DFT results

Q: What does HSE06 give for a substitutional nickel impurity at the silicon site in a-O0.4545Hf0.1818Si0.1818N0.1818 (averaged over sites) (remark: this method missed its lab check in oxides; a learned potential made the glass)?
A: The vertical level above valence band (charge -1 to -2) is 2.94 eV, the vertical level below conduction band (charge -1 to -2) is 1.46 eV, the vertical level above valence band (charge -2 to -1) is 0.70 eV, the vertical level below conduction band (charge -2 to -1) is 3.70 eV, the vertical level above valence band (charge -3 to -2) is 2.55 eV and the vertical level below conduction band (charge -3 to -2) is 1.84 eV.

Task: estimate the r2SCAN+rVV10 result for Cu2CdSnSSe3 in Cm, monoclinic (under uniaxial strain of +1% in the [010] direction).
Answer: energy relative to the unstrained cell 0.499 meV/atom and uniaxial stress, positive in tension 0.683 GPa

Q: What does r2SCAN give for Lu5Y11O24 in P1, triclinic (remark: signs depend on the cell's orientation)?
A: The Pockels coefficient (r31) is -0.13 pm/V, the Pockels coefficient (r21) is -0.09 pm/V, the Pockels coefficient (r32) is -0.07 pm/V, the Pockels coefficient (r62) is -0.06 pm/V, the Pockels coefficient (r53) is -0.04 pm/V and the Pockels coefficient (r22) is 0.04 pm/V.

Q: What does LDA give for CaGa2O4 in Pna21, orthorhombic?
A: The energy of formation is -2.54 eV/atom.

Task: estimate the r2SCAN shifted to the HSE06 gap result for monoclinic NiP2.
Answer: calculated onset above band gap 0.29 eV, onset of direct absorption at 10 per μm 1.56 eV, direct absorption at 589 nm 22 per μm and efficiency of an ideal solar cell 0.5 μm thick by direct absorption 24.2 %

Task: estimate the r2SCAN result for La3Ta2N5Se2 in I4/mmm, tetragonal (remark: has imaginary modes).
Answer: most imaginary phonon frequency -171 cm-1, highest phonon frequency 984 cm-1 and highest longitudinal phonon frequency at gamma 984 cm-1

Q: What does PET-OMat-S (machine-learned potential) give for SrRu2Ga5 in Immm, orthorhombic (remark: without LO-TO splitting)?
A: The top optical phonon is 298 cm-1.

Q: What does r2SCAN give for Lu2RhNi in P4/mmm, tetragonal?
A: The bulk modulus is 116 GPa.

Q: What does optB88-vdW give for beta-brass (CuZn) in Pm-3m?
A: The volume is 13.0 Å³/atom.
When CuZn (Pm-3m) is measured, the volume is 12.77 Å³/atom (diffraction).

Task: estimate the r2SCAN result for Mg2Ir3PtGe4 in P-4m2, tetragonal.
Answer: volume 17.0 Å³/atom

Task: estimate the r2SCAN+rVV10 result for K7NbP4 in Pmn21.
Answer: energy of formation -0.59 eV/atom

Q: What does r2SCAN give for La3Rh2Zn2Si4 in Immm, orthorhombic?
A: The electrons per atom (filled shells, La 5d) is 2.1, the band centre from the Fermi level (filled shells, La 5d) is -2.64 eV, the electrons per atom (filled shells, La 4f) is 0.2, the band centre from the Fermi level (filled shells, La 4f) is -1.62 eV, the electrons per atom (filled shells, Rh 4d) is 8.4 and the band centre from the Fermi level (filled shells, Rh 4d) is -2.51 eV.